Mn3HgS3Te in Pmm2, on the lattice of Mg3HgS3Te | DFT (PBEsol) | net magnetic moment: 1.86 μB/atom
Mn2CoIn in F-43m, -1.5% isotropic strain within the (111) plane | PBEsol+SOC (remark: not the ground state) | net magnetic moment: 1.96 μB/atom; vs lab value: unstrained Mn2CoIn (F-43m): saturation moment per atom 0.475 μB (polycrystal, 5 K, SQUID)
Ag4Cu3F10 in I4/mmm | r2SCAN meta-GGA | net magnetic moment: 0.18 μB/atom
TmTh2Pt2AgSn3 in Amm2 | r2SCAN+rVV10 (remark: 4f moments left out) | net magnetic moment: 0.00 μB/atom
Sc3Co2In3 in P-62m | r2SCAN meta-GGA | net magnetic moment: 0.00 μB/atom
Ti3Ni2Rh in P4/mmm | r2SCAN meta-GGA | net magnetic moment: 0.13 μB/atom
MnNi10 in C2/m, uniaxial strain ∥ [010]: +1.2% | vdW-DF2 | net magnetic moment: 0.78 μB/atom
Fr2NpCl6 in Fm-3m | r2SCAN+U | net magnetic moment: 0.33 μB/atom
VPd5Si in P4/mmm | LDA+SOC | net magnetic moment: 0.19 μB/atom
CuCo2(PO4)2 in P-1 | r2SCAN+U | net magnetic moment: 0.00 μB/atom
WCo7 in Fm-3m, +2% biaxial strain in the (001) plane, other dimensions held | DFT-LDA | net magnetic moment: 0.91 μB/atom
BaYMnTe4 in P21/m | r2SCAN+rVV10 | net magnetic moment: 0.00 μB/atom
Bi5Cu2O12 in C2/m | r2SCAN+U | net magnetic moment: 0.26 μB/atom
Cs2InCrCl6 in Fm-3m, on the lattice of Cs2InCrBr6 | r2SCAN+rVV10 | net magnetic moment: 0.30 μB/atom
MnFe(PO4)2 in Pmc21 | r2SCAN+U | net magnetic moment: 0.00 μB/atom
Li2Fe2Mo3O12 in Pbcn | r2SCAN+U | net magnetic moment: 0.00 μB/atom
Hf2CN in R-3m | HSE06 hybrid DFT | net magnetic moment: 0.00 μB/atom
LiFeGaF6 in P42nm | r2SCAN+U | net magnetic moment: 0.00 μB/atom
NbRhAl2, (110)-oriented film, approximately 8 Å thick, indexed in the ordered unit cell, with Co on the outermost Al sites | HSE06 hybrid DFT | net magnetic moment: 0.33 μB/atom
Ca3ScTe4 in Cmmm | r2SCAN+rVV10 | net magnetic moment: 0.03 μB/atom
InMoO4(OH) in P-1 | HSE06+D3 | net magnetic moment: 0.00 μB/atom
Tl2MgFeF6 in Immm | r2SCAN+U | net magnetic moment: 0.00 μB/atom
MnFeGe2 in C2/m | r2SCAN meta-GGA | net magnetic moment: 0.00 μB/atom
HfNiIrIn in F-43m | r2SCAN meta-GGA | net magnetic moment: 0.00 μB/atom